Computed values

Crystal; Symmetry; System; Functional; Remark; Result; experiment
monoclinic Y₆GeAs₂Te₃; C2/m, #12; -; r2SCAN+rVV10; -; "interband contribution to ε_2 at 0.5 eV 1.6; interband contribution to ε_2 at 0.75 eV 0.62; interband contribution to ε_2 at 1 eV 0.58; interband contribution to ε_2 at 1.25 eV 3.3; interband contribution to ε_2 at 1.5 eV 4.5; interband contribution to ε_2 at 2 eV 6.8"; -
orthorhombic In₅Ag₅Ba₂; Amm2, #38; -; r²SCAN; -; ρλ along the worst axis 32.1 ×10⁻¹⁶ Ω m²; -
monoclinic FeC₂N₂S₂; C2/m, #12; ε_[100] = -0.75%, uniaxial; rVV10; not the ground state; lowest zone-center optical phonon frequency (negative if imaginary) 113.3 cm-1; -
Y5Sn3; P63/mcm; -; revPBE; -; net magnetization 0.0 μB/atom; -
tetragonal GaSrN; P4/nmm, #129; -3% strain along [100], no Poisson relaxation; HSE; -; lowest zone-center optical phonon frequency (negative if imaginary) 60.96 cm-1; -
monoclinic BiSb₇; Pm, #6; Mössbauer hyperfine parameters of 121Sb; r2SCAN+rVV10; -; site-averaged isomer shift δ_IS (rel. to InSb) -2.59 mm/s; -
rhombohedral SnSrTe₂; R-3m, #166; -; DFT-LDA; -; electron band mass 0.18 mₑ; -
ZnPtF6; R-3; Li on Zn's site; DD-RSH-CAM; further charges may be stable; "(−1/0) charge transition level above the VBM 2.12 eV; (−1/0) charge transition level below the CBM 5.37 eV"; -
tetragonal SnMnMo₂N; P4/mmm, #123; -; r²SCAN; -; mean interband ε″ (800–2500 nm) 43; -
AgGaSe₂(101) on cubic GeTe(110); -; -; r2SCAN+rVV10; -; "ideal work of separation (W_sep) 0.39 J m-2; closest atomic contact across the interface 2.58 Å; interface dipole (ID) 0.17 eV"; -
Pt₂Si(112) on Bi₂O₂Se(103); -; -; r2SCAN+rVV10; -; closest atomic contact across the interface 1.74 Å; -
cubic InAuRh₂; Fm-3m, #225; -; r²SCAN; -; "number of electrons in occupied 4d states per Rh atom 8.5; Rh 4d-band center vs. E_F (occupied states) -1.85 eV; number of electrons in occupied 5d states per Au atom 9.6; Au 5d-band center vs. E_F (occupied states) -4.32 eV; number of electrons in occupied 5s states per In atom 1.2; In 5s-band center vs. E_F (occupied states) -6.09 eV"; -
rhombohedral PdFeLa₂O₆; R-3, #148; (11-20) facet, thickness t = 8.5 Å; HISS; not the ground state; calculated band-gap energy 1.1 eV; -
CuTaO3; C2/m; (110) surface, ending in O over O and Cu, from the bulk band edges; HSE; -; surface ionization potential 6.7 eV; -
C12H22N2O2S2; P-1; -; r2SCAN+rVV10; -; "elastic constant C44 6.2 GPa; elastic constant C55 9.8 GPa; elastic constant C66 5.4 GPa; elastic constant C14 -0.1 GPa; elastic constant C15 0.3 GPa; elastic constant C16 -3.4 GPa"; -
tetragonal Al₄CuMn₃; P4/mmm, #123; -; r²SCAN; -; "ω_p 3.59 eV; rms band velocity at the Fermi level 4.36 ×10⁵ m/s; figure of merit ρ_0λ 19.3 ×10⁻¹⁶ Ω m²; lowest Drude plasma frequency 3.47 eV; Drude plasma energy (maximum over directions) 3.81 eV; ρ_0λ along the best axis 19.2 ×10⁻¹⁶ Ω m²"; -
trigonal Mg₂SrN₂; P-3m1, #164; neutral Mg vacancy (V_Mg), magnesium chemical potential at its upper limit; r²SCAN; -; E_f 4.2 eV; -
zinc-blende aluminum phosphide; -; (110) facet, AlP termination above AlP, from the bulk band edges; r²SCAN; -; CBM depth below vacuum 4.0 eV; -
GaCrTe3; Pnma; -; r2SCAN+rVV10; -; "density-of-states mass of conduction electrons 1.3 mₑ; N_c at 300 K 3.7e+19 cm⁻³; energy of the next same-spin conduction band above the lowest conduction band 0.00 eV; energy of the opposite-spin conduction band minimum above the CBM 0.56 eV; hole effective mass 0.95 mₑ; density of states effective mass of holes 1.0 mₑ"; -
tetragonal strontium trisulfide; P-42₁m, #113; -; r2SCAN + spin-orbit coupling; -; "undoped electrical conductivity over relaxation time along the a axis at 900 K 0.00017 ×10¹⁸ per Ω m s; intrinsic electrical conductivity in the c direction divided by the relaxation time at 900 K 7.5e-05 ×10¹⁸ per Ω m s"; -
tetragonal Ni₉VY₂; P4/mmm, #123; -; r²SCAN; -; bulk modulus K 155 GPa; -
orthorhombic LiSbSeS; Pnma, #62; -; HSE; -; calculated band-gap energy 2.1 eV; -
RbBaHgAs; F-43m; -; PET-OMAD-S (machine-learned potential); -; lowest zone-center optical phonon frequency (negative if imaginary) 46.68 cm-1; -
cubic Pu₄AsP₃; Pm-3m, #221; -; GGA-PBEsol; -; mean atomic volume 22 Å³ per atom; -
hexagonal niobium monosulfide; P-6m2, #187; -; r2SCAN+D3(BJ); -; mean atomic volume 15 Å³ per atom; volume 15.55 Å³/atom (diffraction)
orthorhombic SnCuZr; Pnma, #62; neutral Sn vacancy (V_Sn), tin chemical potential at its upper limit; r²SCAN; ends as Cu on Sn's site beside a vacancy of Cu; E_f 1.7 eV; -
Hf5Ni2Ir; I4/mcm; -; r²SCAN; -; "Hf 5d contribution to N(E_F) in states per eV per Hf atom 1.02; Ni 3d contribution to N(E_F) in states per eV per Ni atom 0.60; Ir 5d contribution to N(E_F) in states per eV per Ir atom 0.32"; -
monoclinic ZrNa₂RbF₈; P2/m, #10; -; r²SCAN; -; "effective electron mass at 5° to the ab-plane normal 18 mₑ; electron effective mass in a direction tilted 5 degrees from the a axis 48 mₑ"; -
cubic NiCo₆Mn; Fm-3m, #225; -; GGA-PBEsol; -; "minimum eigenvalue of the electron-phonon resistivity tensor ρ_e-ph at 300 K 19.53 micro-ohm cm; average transport spin polarization P (phonon scattering only) 49 %; magnitude of the mean phonon-limited current spin polarization 49 %; largest phonon-limited transport spin polarisation along any direction 49 %"; -
BaRh2Zn; Pmmn; -; r²SCAN; -; calculated band-gap energy 0.0 eV; -
orthorhombic OsMgB₂; Pnma, #62; (001) facet; r²SCAN; -; surface formation energy 2.3 J m-2; -
K2VBr6; C2/m; (001) surface, 5.9 Å film; r2SCAN+D3(BJ)-ATM; -; CBM depth below vacuum 5.6 eV; -